## CrRh2VO6 (R3)
r²SCANh results
band gap by r2SCANh: 2.01 eV
excess of the least direct gap over the band gap by r2SCANh: 0.02 eV

## tetragonal GeO2 (germanium dioxide) (I41/amd)
DFT-LDA results
lowest optical phonon at the zone centre (negative if imaginary): 202.0 cm⁻¹

## rock-salt scandium nitride (Fm-3m)
PBEsol, at 300 K with vibrations results
volume at 300 K with vibrations by PBEsol: 11.26 Å³ per atom
observed: volume 11.39 Å³/atom (diffraction)

## orthorhombic Au1 B4 Nb3 (Pmmm)
r2SCAN meta-GGA results
formation energy: -0.65 eV per atom

## rhombohedral Co4 Ge1 Si3 (R3), at 7.5 GPa
PBE+rVV10L results
calculated band gap: 0.00 eV

## GaAlTe2 (Cm)
r²SCAN+D4 results
density: 4.67 g/cm³
energy above competing phases: -6 meV/atom

## hexagonal Al1 Li2 N2 Ta2 (P63/mmc)
r2SCAN meta-GGA results
volume: 11.4 Å³ per atom

## rhombohedral Ni4 O5 Zn1 (R3m)
r²SCAN+U results
largest atomic moment: 1.66 μB
magnetisation: 0.00 T
size of the spin polarisation at Fermi level: 83 %
lead of parallel spins over the best other order: -85 meV per magnetic atom

## tetragonal K1 P2 V2 (I4/mmm)
r2SCAN meta-GGA results
volume: 20.9 Å³ per atom

## tetragonal Ca1 Pd2 Sc1 (P4/mmm)
r2SCAN meta-GGA results
share of sunlight that a flat surface absorbs: 35 %
plasmonic quality −ε1/ε2 at 350 nm: 0.00
reflectance at 350 nm: 24 %
transmittance of daylight through a film 10 nm thick: 50 %
contrast of the reflectance between polarisations at 350 nm: 4 points
ratio of the second-greatest to the greatest of the three principal plasma energies: 0.97

## wurtzite AlN (P63mc), -2% biaxial strain in the (0001) plane
DFT (PBEsol) results
remark: without LO-TO splitting
highest zone-center phonon frequency: 731 cm⁻¹
observed: AlN (F-43m): highest zone-centre phonon 646 cm⁻¹ (film, infrared spectroscopic ellipsometry)

## FeOCl-type titanium nitride iodide, sheet, 2-layer slab
PET-MAD-S 1.6+D3(BJ) (machine-learned potential) results
cleavage energy: 0.36 J/m²